Within DFT-r2SCAN, SrYRh6B4 (Pmmm) is found to have an Y 4d electron count per atom (filled states) of 2.0, a band center ε_4d − EF of occupied Y states of -2.90 eV, a Rh 4d electron count per atom (filled states) of 8.2, a band center ε_4d − EF of occupied Rh states of -3.46 eV, a B 2p electron count per atom (filled states) of 2.4 and a band center ε_2p − EF of occupied B states of -4.54 eV.

K1 Mo2 O8 Rb3 (P3̄m1) was studied in r2SCAN shifted to the HSE06 gap, where its no(589 nm) equals 1.75 and its refractive index along the c axis at 589 nm equals 1.79.

A neutral Zn vacancy defect (next to 7 Ca, 1 Sr and 6 Zn) in Ca5 Sr1 Zn6 (C2/m) (36-atom supercell, elemental reference states) was studied in DFT-HSE06 (remark: doubtful: it includes the strain energy of another functional's geometry), where its ΔEf equals 0.67 eV.

Within DFT-r2SCAN, Ag2 Al1 Ga4 (R3̄m) is found to have a spectral width of the indefinite-permittivity range of 0.00 eV and an average interband contribution to Im(ε) in the 800–2500 nm range of 75.

F6 Li2 Sn1 (P3̄1m) (lattice parameters set to Li₂PbF₆ values) was studied in DFT-PBEsol, where its C33 equals 97.44 GPa, its C44 equals 34.58 GPa, its Poisson's ratio νH in the Hill approximation equals 0.226, its vL (polycrystal) equals 4.639 km s⁻¹, its vt (polycrystal) equals 2.760 km s⁻¹ and its elastic-constant Debye temperature TD equals 404.5 K.

Within r2SCAN+rVV10, La1 Sb2 Sc1 (R3̄m) is found to have a CIE L* of 70, an a* coordinate in CIELAB color space of 2, a CIELAB b* of -1 and a C*ab of 2.

Rh2 Sb1 Te2 (P6₃/mmc) was studied in r2SCAN+rVV10, where its Te 5s electron count per atom (filled states) equals 1.8, its band center ε_5s − EF of occupied Te states equals -11.69 eV, its Te 5p electron count per atom (filled states) equals 4.0 and its band center ε_5p − EF of occupied Te states equals -3.45 eV.

Within GFN1-xTB (tight binding), Al3 In3 N1 P5 (P3m1) (under uniaxial strain of +1.5% in the [11̄00] direction) is found to have a V/N of 22.5 A^3/atom.

Within r2SCAN with HSE06 band edges, a Cl dopant on a N site in wurtzite AlN (P6₃mc) (Δμ at the growth limit of lowest defect ΔHf) is found to have an energy of formation for net charge +2 with the electron chemical potential at the VBM of -2.85 eV.

Within r2SCAN+U, Cs2 F4 Mn1 (I4/mmm) (remark: without LO-TO splitting) is found to have a maximum zone-center phonon frequency (no LO-TO splitting) of 336 cm^-1.

Within DFT-r2SCAN, Pd4Au2Zn3 (C2/m) is found to have a N(EF) with SOC of 0.32 per eV per atom.

Li4 O5 W1 (P1̄) was studied in DFT-r2SCAN, where its strongest IR peak position equals 635 cm^-1, its IR intensity of the most intense mode equals 598 km/mol, its total infrared intensity equals 7707 km/mol and its ωLO,max equals 858 cm^-1.

Cr2 Mn3 O24 P6 Sb1 (P1) was studied in r2SCAN+U, where its mean Bader charge on manganese atoms equals 1.74 e, its mean Bader charge on chromium atoms equals 2.00 e, its mean Bader charge on antimony atoms equals 3.22 e, its mean Bader charge on phosphorus atoms equals 3.88 e and its mean Bader charge on oxygen atoms equals -1.49 e.

Cr1 Se4 Zr1 (P2/m) was studied in r2SCAN+rVV10, where its electronic DOS in a window of about ±0.2 eV centered on the Fermi energy equals 0.416 states/eV per atom, its spin polarisation in the vicinity of the Fermi level equals 49.44 % and its max. atomic spin moment ms equals 2.934 μ_B.

Cu1 Gd1 Ra1 Se3 (Cmcm) was studied in r2SCAN+rVV10, where its heat of formation equals -1.80 eV per atom.

Al1 Ga3 N4 (Amm2) was studied in DFT-HSE06, where its calculated smallest direct gap equals 3.518 eV. As measured, Al1 Ga3 N4 (alloy, P63mc) has a band gap of 3.95 eV (film, 106 nm, 300 K, spectroscopic ellipsometry).